Formula & Space group & Case & experiment & Theory & Remark & Result \\
\hline
Al4Au3PdCa2 & P-4m2, No. 115 & - & - & r2SCAN & - & reflectance dip wavelength 550 nm; reflectivity at the bottom of the spectral dip 61 % \\
Ni3Nb2Se8 & Pbam, No. 55 & - & - & r2SCAN shifted to the HSE06 gap & - & refractive index for 589 nm light polarised parallel to the a-axis 3.40; nb(589 nm) 3.55; real part of the refractive index for E ∥ c at 589 nm 4.13 \\
InAlN2 & Pmc21 & -1.6% biaxial strain in the (010) plane & Al0.5In0.5N (alloy, wurtzite, P63mc): optical gap = 2.56 eV (film, sputtered on sapphire, degenerate n-type 10^20-10^21 cm-3, Burstein-Moss shifted) & HSE03 & - & computed band gap 2.35 eV \\
SiO2 & P2/c, No. 13 & - & SiO2 (P3221): volume = 12.56 Å³/atom (diffraction) & r2SCAN+rVV10 & - & average volume per atom 14.4 Å3/atom \\
Al2NiPtIr2 & P4mm, No. 99 & - & - & HSE06 & - & compression modulus 245 GPa \\
RhTa & P4/nmm, No. 129 & Sn_Ta defect, site fraction 1/16 & - & PBEsol & - & substitution energy E_sub 0.79 eV \\
PrAsSe(100) & P4/nmm, No. 129 & outermost layer PrAsSe, subsurface PrAsSe & - & r2SCAN & - & directionally averaged tensile surface stress 1.0 N/m \\
Sn3SeS5 & P3m1, No. 156 & under biaxial strain of -0.75% in the (0001) plane & - & HSE06+D3(BJ) & - & lowest zone-centre optic mode frequency (negative when imaginary) 26.16 1/cm \\
MoInAuS4 & Pc, No. 7 & - & - & r2SCAN+rVV10 & - & D_calc 5.86 g/cm^3; decomposition energy ΔEd (compound minus competing phases) 124 meV per atom; cohesive energy per atom 4.13 eV atom⁻¹ \\
Ru7Ir & Fm-3m, No. 225 & fixed IrNi7 cell & - & PBEsol+DMFT & - & maximum long-time d-shell magnetic moment in the paramagnetic phase 0.078 Bohr magnetons; max. d-shell μ_inst 1.531 Bohr magnetons; quasiparticle mass enhancement 1.127 \\
IrPTe & P213 & - & - & r2SCAN+SOC & The undoped crystal's own electrons and holes change the coefficient by 10 μV/K or more up to 10¹⁸ per cm³ at 900 K, and the second set's often at heavier doping and lower temperature too. Those values hang on the gap, and on giving electrons and holes the same relaxation time. r2SCAN usually makes a gap too narrow. HSE06 gives these bands a gap of 1.45 eV & relaxation-time-normalized electrical conductivity of the undoped crystal at 600 K 0.00034 ×10¹⁸ per Ω m s; relaxation-time-normalized electrical conductivity of the undoped crystal at 900 K 0.017 ×10¹⁸ per Ω m s \\
RuBi2O5 & P2_1/c, No. 14 & - & - & r2SCAN & - & NN Ru–O separation 1.92 Å; NN Bi–O separation 2.14 Å \\
ScFrSe2 & P6_3/mmc, No. 194 & - & - & HSE06 & - & lowest zone-centre optic mode frequency (negative when imaginary) 34.75 1/cm \\
FePt2Al4 & R-3m & - & - & r2SCAN & - & Curie–Weiss θ -388 K \\
Al2CoO4 spinel & - & 300 K & - & r2SCAN+U & - & median free path ℓ of the phonons that carry heat 88 nm; median group velocity vg of the heat carriers 4.4 km s⁻¹; median phonon lifetime (heat-carrying modes) 17 ps \\
Mg4TeSe3 & R3m, No. 160 & - & - & r2SCAN+rVV10 & - & conduction-band density-of-states effective mass 0.22 m0; conduction band effective density of states Nc at 300 K 2.5e+18 per cm³; gap to the next-higher conduction band 1.16 eV; hole eff. mass 1.0 m0; density of states effective mass of holes 2.6 m0; 300 K effective density of valence-band states NV 1e+20 per cm³ \\
Cd[B(OH)4]2·2H2O & P2/c, No. 13 & - & - & r2SCAN+rVV10 & - & 4d orbital population per Cd atom (occupied states) 10; occupied Cd 4d band centre relative to the VBM -5.42 eV; 1s orbital population per H atom (occupied states) 0.4; occupied H 1s band centre relative to the VBM -6.13 eV; 2p orbital population per B atom (occupied states) 1.1; occupied B 2p band centre relative to the VBM -5.22 eV \\
SnBiSbO6 & P-31c, No. 163 & Mn_Sn defect & - & r2SCAN with HSE06 band edges & further charges may be stable & zero-phonon line energy E_ZPL for capture of a hole by the defect with charge -1 2.10 eV; lattice reorganization energy λ (h⁺ capture, initial q = -1) 1.08 eV; avg. phonon energy (h⁺ capture at q = -1) 54 meV; Huang–Rhys factor (lower bound) for hole capture in the -1 charge state 20.1; classical barrier ΔEb for non-radiative hole capture in the -1 charge state 0.24 eV; free-to-bound emission peak (radiative hole capture, initial q = -1) 1.03 eV \\
FrPN2 & C2/c, No. 15 & - & - & r2SCAN shifted to the HSE06 gap & - & direct absorption onset at α = 1 μm⁻¹ 5.19 eV; computed absorption edge offset above Eg 1.11 eV; direct absorption onset at α = 10 μm⁻¹ 6.32 eV; α_dir(589 nm) 0.00 per μm; theoretical maximum power conversion efficiency of a 0.5 μm thick solar cell from direct absorption 0.0 % \\
Ga2PtSr & Cmcm, No. 63 & - & - & r2SCAN & - & average QTAIM atomic volume of Sr 19.5 Å3; average QTAIM atomic volume of Pt 26.3 Å3; average QTAIM atomic volume of Ga 20.4 Å3 \\
Ge3C & P-3m1, No. 164 & - & - & HSE12s & - & compression modulus 103 GPa \\
1L-lead(II) oxide/1L-In2Se3-tet & - & - & - & r2SCAN+rVV10 & - & interlayer binding energy 10.5 meV Å⁻²; separation between the two sheets 3.68 Å; interfacial dipole shift -0.148 eV \\
RhZrAs & F-43m, No. 216 & 300 K & - & r2SCAN & - & wavenumber below which modes carry 50% of the heat in a polycrystal with 100 nm grains 115 1/cm; wavenumber below which modes carry 90% of the heat in a polycrystal with 100 nm grains 177 1/cm \\
Zr2NiAl & P-1 & - & - & r2SCAN & - & C_abs/V of a small sphere in water (400–700 nm) 16 μm²/μm³; C_abs/V of a small sphere in water (700–1350 nm) 4.7 μm²/μm³ \\
PuUK2S4 & P2/m, No. 10 & - & - & r2SCAN+rVV10 & - & average Bader charge of K 0.80 e; average Bader charge of U 1.97 e; average Bader charge of Pu 1.76 e; average Bader charge of S -1.33 e \\
In3Zn3Co3Zr2Hf & Imm2, No. 44 & - & - & r2SCAN+rVV10 & - & average volume per atom 15.9 Å3/atom \\
Bi2Pd8Te & C2/m, No. 12 & - & - & r2SCAN & - & C_abs/V of a small sphere in water (400–700 nm) 18 μm²/μm³; C_abs/V of a small sphere in water (700–1350 nm) 5.1 μm²/μm³ \\
V3O7 & I4/mmm, No. 139 & - & - & r2SCAN+U & - & average QTAIM atomic volume of V 6.7 Å3; average QTAIM atomic volume of O 13.4 Å3 \\
GaAl5N6 & Amm2 & - & - & r2SCAN & - & computed width of the largest electronic gap close to EF 3.405 eV; computed energy separation between the highest filled and lowest empty states 3.405 eV \\
B2 OsTi & Pm-3m, No. 221 & 189Os Mössbauer resonance & - & r2SCAN & - & Os Mössbauer isomer shift with respect to the ¹⁸⁹Ir source -1.02 mm/s; nuclear quadrupole coupling constant of osmium 0.00 mm/s \\
Cu2CeCs3Br9 & P-3m1, No. 164 & - & - & r2SCAN+rVV10 & - & magnetic moment 0.10 μB/atom \\
Sc2Ni2Ag & P4/mbm & - & - & r2SCAN & - & average QTAIM atomic volume of Sc 10.9 Å3; average QTAIM atomic volume of Ni 18.4 Å3; average QTAIM atomic volume of Ag 22.6 Å3 \\